Computed values

Task: estimate the r2SCAN result for KScH2As2O8 (space group C2/c).
Answer: theoretical E_g 4.93 eV

Task: estimate the HSE06 result for a Co2NiSi3(11-20) slab (space group P-3m1, #164) (thickness t = 7.8 Å) (remark: doubtful: it includes the strain energy of another functional's geometry).
Answer: surface energy γ 1.00 J m⁻²

Q: What does PET-OMat-S (machine-learned potential) give for CeNi2Si2 (space group I4/mmm, #139)?
A: The heat of formation is -0.80 eV/atom.

Q: What does r2SCAN give for calcite-type ytterbium borate (at a temperature of 600 K)?
A: The median phonon mean free path for heat conduction is 12 nm, the median v_g (heat carriers) is 2.8 km/s and the κ-weighted median phonon relaxation time is 4.0 ps.

Task: estimate the rev-vdW-DF2 result for MgTe (space group R-3m) (-0.5% biaxial strain in the (0001) plane).
Answer: V/N 32.9 Å³ per atom
In the lab, unstrained MgTe (P63mc) shows a volume of 32.42 Å³/atom (diffraction).

Task: estimate the r2SCAN+U result for CaCu2GaF8 (space group C2/m).
Answer: V/N 12.7 Å³ per atom

Task: estimate the r2SCAN result for BaSr2LaPt (space group P4/mmm, #123).
Answer: width of the hyperbolic region 0.00 eV and avg. Im ε_inter for λ from 800 to 2500 nm 24

Q: What does G0W0 from r2SCAN, with spin-orbit coupling where it matters, at 300 K give for arsenic trisulfide (space group P2_1/c, #14) (start: r²SCAN, carriers: holes)?
A: The hole DOS effective mass (G0W0) is 1.77 m0.

Q: What does r2SCAN give for Mg6Pd2Au (space group P-3m1, #164)?
A: The 4d-projected electron count per Pd site in the occupied bands is 9.7, the barycentre of the filled part of the Pd 4d band referenced to the Fermi energy is -3.07 eV, the 5d-projected electron count per Au site in the occupied bands is 9.8 and the barycentre of the filled part of the Au 5d band referenced to the Fermi energy is -5.22 eV.

Q: What does r2SCAN give for an a-SiO2/largely crystalline HfO2 stack with a dipole layer of 75% Li/25% Sc oxide (remark: a learned potential made the glass)?
A: The change in threshold voltage is -0.676 V, the change in thickness on adding the layer is 1.236 Å and the energy per cation with respect to the bulk crystalline oxide is -0.465 eV.

Q: What does PBEsol give for ScIr2In (space group P4/mmm, #123)?
A: The wavenumber of the lowest-lying optical phonon at the Brillouin zone centre (negative if imaginary) is 110.1 cm^-1, the ab-plane electron-phonon resistivity at 300 K is 11.33 μΩ-cm, the c-axis electron-phonon resistivity at 300 K is 7.488 μΩ-cm, the electron-phonon interaction constant lambda is 0.096 and the conduction-electron mean free path at 300 K is 33.36 nm.

Q: What does r2SCAN+rVV10 give for KSmSe2 (space group R-3m, #166)?
A: The average on-site force constant of K is 37 N/m, the average on-site force constant of Sm is 116 N/m and the average on-site force constant of Se is 85 N/m.

Task: estimate the r2SCAN result for YAgS2 (space group P-42_1m, #113).
Answer: m_n* parallel to the (001) plane 0.62 m0 and effective electron mass in the c direction 0.40 m0

Q: What does WC give for a La2AlSi(100) slab (space group P2_1/m, #11) (thickness t = 11.7 Å)?
A: The density of states within about 0.2 eV of the Fermi energy is 1.215 states/eV per atom.

Q: What does r2SCAN give for InSnF5 (space group Immm)?
A: The E_hull is 83 meV per atom, the E_coh is 3.99 eV/atom, the density ρ is 4.35 g/cm³ and the formation energy with SOC is -2.544 eV/atom.

Task: estimate the r2SCAN result for a NiPdTe(102) slab (space group P4/nmm, #129) (spin-unpolarized) (remark: perhaps lowered by a distortion).
Answer: surface energy γ 0.51 J m⁻²

Task: estimate the r2SCAN shifted to the HSE06 gap result for Er4(Te4O10)(SO4)4 (space group P-1) (remark: 4f levels left out).
Answer: absorption threshold for vertical transitions at α = 1 μm⁻¹ 5.28 eV, theoretical absorption onset relative to the band gap 0.11 eV, absorption threshold for vertical transitions at α = 10 μm⁻¹ 5.43 eV, α_direct at λ = 589 nm 0.00 per μm and maximum theoretical PV efficiency for a 0.5-micrometer-thick absorber (direct absorption only) 0.0 %

Task: estimate the r2SCAN result for BaY2Rh9 (space group R-3m).
Answer: electronic density of states at the Fermi level N(E_F) 0.97 per eV per atom

Task: estimate the r2SCAN result for Y2Pd3CuSi4 (space group P-4m2, #115).
Answer: CIE L* 75, redness (a*) 1, b* value 8 and CIELAB chroma C* 8

Task: estimate the r2SCAN with HSE06 band edges result for a copper antisite on the silver site in AgCu3O2 (space group R-3m, #166) (growth conditions giving the lowest defect formation energy) (remark: Its formation energy is below zero at every Fermi level, so either the crystal takes up this defect in bulk, or a competing phase that would limit it isn't listed).
Answer: formation energy ΔE_f with the Fermi level at the center of the bandgap -0.12 eV

Q: What does r2SCAN give for MgRhPt (space group Imma)?
A: The nearest-neighbour Rh–Rh distance is 2.57 Å, the d_NN(Rh–Pt) is 2.60 Å and the d_NN(Mg–Pt) is 3.01 Å.

Task: estimate the r2SCAN+U result for MgNiZrO4 (space group P4/nmm, #129).
Answer: V/N 10.7 Å³ per atom

Task: estimate the PET-OMAD-S (machine-learned potential) result for PdCuSc2 (space group Fm-3m, #225) (lattice fixed to that of PdCuAl2) (remark: without LO-TO splitting).
Answer: maximum zone-center phonon frequency (no LO-TO splitting) 325 cm^-1

Q: What does r2SCAN give for Ba2Mg2SeS3 (space group Pmm2, #25) (+2% [001] uniaxial strain, lateral dimensions fixed)?
A: The mean nearest-neighbor separation is 2.727 Å, the shortest Mg–neighbor distance in the first coordination shell is 2.512 Å and the longest Mg–X distance (X = first-shell neighbor) is 2.640 Å.